Computed values

| crystal | symmetry | system | measured | method | result |
|---|---|---|---|---|---|
| BiPS3Se | P-1, triclinic | - | - | DFT-r2SCAN | electronic permittivity by r2SCAN 6.88 |
| 1T-MnO2 | P-3m1, trigonal | - | MnO2 (P42/mnm): volume 9.24 Å³/atom (diffraction) | r2SCAN+U+rVV10 | volume 10.5 Å³/atom |
| IPZn2 | R3m, rhombohedral | isolated sheet, 1 layer | - | SevenNet-l3i5+D3(BJ) (machine-learned potential) | cleavage energy 0.40 J/m2 |
| HRbSiSn | P3m1, trigonal | temperature: 300, bands: hse06, carriers: electrons, doping: 19 | - | perturbation theory (r2SCAN) | electronic permittivity, as AMSET was given it 8.4 |